{"formula": "Cu6CrO8", "sg": "Fm-3m", "xc": "r2SCAN+U", "net moment [μB per atom]": 0.00}
{"formula": "Os2IrAl4", "sg": "I4/mmm", "xc": "DFT-r2SCAN", "net moment [μB per atom]": 0.00}
{"formula": "Gd6Ni12Ga4H", "sg": "Im-3m", "xc": "DFT-r2SCAN", "net moment [μB per atom]": 0.00}
{"formula": "Ta4V3Rh", "sg": "P4/mmm", "xc": "DFT-r2SCAN", "net moment [μB per atom]": 0.00}
{"formula": "L21 Ni2MnSn", "xc": "DFT (LDA)", "net moment [μB per atom]": 0.94, "experiment": "saturation moment per atom = 1.002 μB (low-temperature magnetization)"}
{"formula": "In2MnZnF6", "sg": "Fm-3m", "case": "-2% uniaxial deformation along [110]", "xc": "DFT-r2SCAN", "net moment [μB per atom]": 0.50}
{"formula": "Sr3SnN", "sg": "Pm-3m", "xc": "r2SCAN+rVV10", "net moment [μB per atom]": 0.08}
{"formula": "Fe8Zn", "sg": "I4/mmm", "xc": "DFT-r2SCAN", "net moment [μB per atom]": 2.34}
{"formula": "UGa3", "sg": "P4/mmm", "xc": "DFT (LDA)", "remark": "not the ground state", "net moment [μB per atom]": 0.00}
{"formula": "Ce4Mg5Ge6", "sg": "Cmc21", "xc": "DFT-r2SCAN", "net moment [μB per atom]": 0.00}
{"formula": "CsGdS2", "sg": "P63/mmc", "xc": "PBEsol+SOC", "net moment [μB per atom]": 1.74}
{"formula": "Cd2WVN4", "sg": "P-6m2", "case": "on the lattice of Cd2WMoN4", "xc": "DFT-HSE06", "net moment [μB per atom]": 0.14}
{"formula": "MnGe", "sg": "P213", "case": "-1.5% uniaxial deformation along [001]", "xc": "DFT (LDA)", "net moment [μB per atom]": 0.99, "experiment": "unstrained MnGe (B20, P213): saturation moment per atom = 0.95 μB (in a saturating field, 5 K, approximate; field-induced technical saturation above about 13 T, helimagnet, magnetization curves)"}
{"formula": "Pu2Sn", "sg": "P63/mmc", "xc": "DFT-r2SCAN", "net moment [μB per atom]": 4.00}
{"formula": "Co3Ag", "sg": "Pmmn", "xc": "DFT-r2SCAN", "net moment [μB per atom]": 1.43}
{"formula": "Sr3Co3N5", "sg": "P-1", "xc": "DFT-r2SCAN", "net moment [μB per atom]": 0.00}
{"formula": "Sc4Co2PdZn", "sg": "R-3m", "case": "FM", "xc": "DFT-PBEsol", "net moment [μB per atom]": 0.00}
{"formula": "Bi7TcSb24Se48", "sg": "P1", "xc": "r2SCAN+rVV10", "net moment [μB per atom]": 0.00}
{"formula": "Zr2Ga", "sg": "I4/mcm", "xc": "HSE06+D3", "net moment [μB per atom]": 0.00}
{"formula": "CoMn4O8", "sg": "C2/m", "xc": "DFT-r2SCAN", "net moment [μB per atom]": 0.23}
{"formula": "Nd6Pd13Zn4", "sg": "Im-3m", "xc": "DFT-r2SCAN", "remark": "4f moments left out", "net moment [μB per atom]": 0.00}
{"formula": "CoPt", "sg": "P-3m1", "xc": "DFT-r2SCAN", "net moment [μB per atom]": 1.14, "experiment": "CoPt (tetragonal, P4/mmm): saturation moment per atom = 1.18 μB"}
{"formula": "Zn4B6O13", "sg": "I-43m", "xc": "DFT-HSE06", "net moment [μB per atom]": 0.00}
{"formula": "C6H8MnO4S2", "sg": "P21212", "xc": "r2SCAN+rVV10", "net moment [μB per atom]": 0.00}
{"formula": "La8CoAl2", "sg": "C2/m", "xc": "DFT-r2SCAN", "net moment [μB per atom]": 0.00}
{"formula": "BaCo2Ga2", "sg": "Fddd", "xc": "DFT-r2SCAN", "net moment [μB per atom]": 0.00}
{"formula": "MnRh2Al4", "sg": "P4/mmm", "case": "fixed MnRh2Cd4 cell", "xc": "r2SCAN+rVV10", "net moment [μB per atom]": 0.00}
{"formula": "Ga7P7H3Cl3", "sg": "C2/m", "xc": "r2SCAN+rVV10", "net moment [μB per atom]": 0.00}
{"formula": "Sr3PtO6", "sg": "R-3", "xc": "DFT-r2SCAN", "net moment [μB per atom]": 0.20}
{"formula": "Li5RuO4", "sg": "C2/m", "xc": "DFT-r2SCAN", "net moment [μB per atom]": 0.30}
{"formula": "Ca8Zn2P", "sg": "C2/m", "xc": "DFT-r2SCAN", "net moment [μB per atom]": 0.08}
{"formula": "SrIn2P2", "sg": "P63/mmc", "xc": "DFT-r2SCAN", "net moment [μB per atom]": 0.00}